Computed values

With r²SCAN+rVV10, we obtain for Rb2SnAs2 (space group Ibam) an isochoric molar heat capacity at 50 K of 69.5 J/(mol K), an isochoric molar heat capacity at 100 K of 101.0 J/(mol K), an isochoric molar heat capacity at 200 K of 117.5 J/(mol K), an isochoric molar heat capacity at 298 K of 121.0 J/(mol K), an isochoric molar heat capacity at 600 K of 124.0 J/(mol K) and an isochoric molar heat capacity at 1000 K of 124.5 J/(mol K).
Calculations on nickel ruthenium zinc germanide (NiRuZnGe) (space group F$\bar{4}$3m) with r2SCAN yield an energy above the convex hull of 89 meV atom⁻¹, a cohesive energy E$_c$ of 4.25 eV per atom, a density of states at the Fermi level of 0.45 per eV per atom, a γ$_{band}$ of 4.28 mJ/(mol K²) and a volumetric mass density of 9.78 g/cc.
Calculations on titanium bismuth sulfide (Ti$_2$BiS) (space group R$\bar{3}$m) with r2SCAN yield an energy above the convex hull of 97 meV atom⁻¹, a cohesive energy E$_c$ of 4.50 eV per atom, a density of states at the Fermi level of 0.79 per eV per atom, a γ$_{band}$ of 7.40 mJ/(mol K²), a volumetric mass density of 7.46 g/cc and a formation energy with SOC of -0.833 eV per atom.
With r2SCAN, we obtain for tantalum oxide (TaO) (space group Pm$\bar{3}$m) an isochoric molar heat capacity at 50 K of 8.4 J/(mol K), an isochoric molar heat capacity at 100 K of 20.4 J/(mol K), an isochoric molar heat capacity at 200 K of 33.6 J/(mol K), an isochoric molar heat capacity at 298 K of 40.2 J/(mol K), an isochoric molar heat capacity at 600 K of 47.0 J/(mol K) and an isochoric molar heat capacity at 1000 K of 48.8 J/(mol K).
Calculations on PtGe (space group C2/m) with r2SCAN yield an energy above the convex hull of 100 meV atom⁻¹, a cohesive energy E$_c$ of 5.15 eV per atom, a density of states at the Fermi level of 0.27 per eV per atom, a γ$_{band}$ of 1.28 mJ/(mol K²), a volumetric mass density of 13.08 g/cc and a formation energy with SOC of -0.338 eV per atom. In the lab, PtGe (Pnma) shows a Sommerfeld coefficient of 1.39 mJ/(mol K²) (below 6 K, from the heat capacity, on a polycrystal) and a formation enthalpy of -90.79 kJ/mol (direct synthesis calorimetry).
With r2SCAN, we obtain for thallium vanadium sulfide (TlV$_5$S$_8$) (space group Cm) a phonon entropy S$_{ph}$(50 K) of 42 J/(mol K), a phonon entropy S$_{ph}$(100 K) of 118 J/(mol K), a phonon entropy S$_{ph}$(200 K) of 272 J/(mol K), a phonon entropy S$_{ph}$(298 K) of 389 J/(mol K), a phonon entropy S$_{ph}$(600 K) of 619 J/(mol K) and a phonon entropy S$_{ph}$(1000 K) of 794 J/(mol K).
Calculations on TlSnAsTe$_3$ (space group P2$_1$/m) with r²SCAN+rVV10 yield an energy above the convex hull of 58 meV atom⁻¹, a cohesive energy E$_c$ of 2.88 eV per atom, a density of states at the Fermi level of 0.12 per eV per atom, a γ$_{band}$ of 1.68 mJ/(mol K²), a volumetric mass density of 6.50 g/cc and a formation energy with SOC of -0.129 eV per atom.
With r2SCAN, we obtain for rhodium ruthenium fluoride (RhRuF$_6$) (space group R$\bar{3}$) an isochoric molar heat capacity at 50 K of 22.4 J/(mol K), an isochoric molar heat capacity at 100 K of 66.4 J/(mol K), an isochoric molar heat capacity at 200 K of 129.6 J/(mol K), an isochoric molar heat capacity at 298 K of 160.0 J/(mol K), an isochoric molar heat capacity at 600 K of 188.0 J/(mol K) and an isochoric molar heat capacity at 1000 K of 195.2 J/(mol K).
Calculations on Ca5PdAu4 (space group P4/mmm) with r2SCAN yield an energy above the convex hull of 38 meV atom⁻¹, a cohesive energy E$_c$ of 3.61 eV per atom, a density of states at the Fermi level of 0.55 per eV per atom, a γ$_{band}$ of 12.8 mJ/(mol K²), a volumetric mass density of 7.88 g/cc and a formation energy with SOC of -0.790 eV per atom.
With r²SCAN+rVV10, we obtain for amorphous Sb37Ge31Te27Se5 (remark: a learned potential made the glass) a phonon entropy at 300 K of 5.45 k_B per atom and a zero-point vibrational energy (ZPVE) of 21.4 meV atom⁻¹.
With PBEsol+DMFT at 600 K, paramagnetic, we obtain for titanium nitride (TiN) a mass renormalisation factor within DMFT of 1.19, an electronic specific heat coefficient γ per formula unit from dynamical mean-field theory of 2.3 mJ/(mol K²), an instantaneous local moment from dynamical mean-field theory of 1.425 μ_B, a long-time μ$_{loc}$ (DMFT) of 0.08 μ_B and a DMFT gap in the paramagnetic phase of 0.0 eV. In experiments on it, the Sommerfeld coefficient is 2.5 mJ/(mol K²) (low-temperature specific heat) and the band gap is 0 eV (rock-salt (B1), a metal, no gap).
Calculations on CuVO$_3$F (space group P$\bar{1}$) with r2SCAN yield a phonon entropy S$_{ph}$(50 K) of 6.0 J/(mol K), a phonon entropy S$_{ph}$(100 K) of 25.8 J/(mol K), a phonon entropy S$_{ph}$(200 K) of 72.6 J/(mol K), a phonon entropy S$_{ph}$(298 K) of 113.4 J/(mol K), a phonon entropy S$_{ph}$(600 K) of 202.2 J/(mol K) and a phonon entropy S$_{ph}$(1000 K) of 274.8 J/(mol K).
With r²SCAN+rVV10, we obtain for Bi$_2$Cu$_2$InO$_4$Se$_2$ (space group I4/mmm) an energy above the convex hull of 1 meV atom⁻¹, a cohesive energy E$_c$ of 4.04 eV per atom, a density of states at the Fermi level of 0.19 per eV per atom, a γ$_{band}$ of 5.0 mJ/(mol K²), a volumetric mass density of 8.24 g/cc and a formation energy with SOC of -0.982 eV per atom.
With r2SCAN, we obtain for hafnium titanium nitride (HfTi$_7$N$_8$) (space group Fm$\bar{3}$m) a heat capacity C$_p$ at 300 K of 312 J/(mol K), a gravimetric heat capacity (T = 300 K) of 0.498 J/(g K) and an electronic specific heat C$_{el}$ of 5 J/(mol K).
Calculations on PdPt$_2$Ga$_6$ intermetallic (space group P$\bar{3}$m1) with r2SCAN yield an energy above the convex hull of 8 meV atom⁻¹, a cohesive energy E$_c$ of 4.18 eV per atom, a density of states at the Fermi level of 0.35 per eV per atom, a γ$_{band}$ of 7.38 mJ/(mol K²), a volumetric mass density of 9.72 g/cc and a formation energy with SOC of -0.557 eV per atom.
Calculations on Y$_3$PtGa$_3$Sn$_2$ intermetallic (space group P$\bar{6}$2m) with r2SCAN yield an energy above the convex hull of 87 meV atom⁻¹, a cohesive energy E$_c$ of 4.48 eV per atom, a density of states at the Fermi level of 0.42 per eV per atom, a γ$_{band}$ of 8.91 mJ/(mol K²), a volumetric mass density of 7.56 g/cc and a formation energy with SOC of -0.797 eV per atom.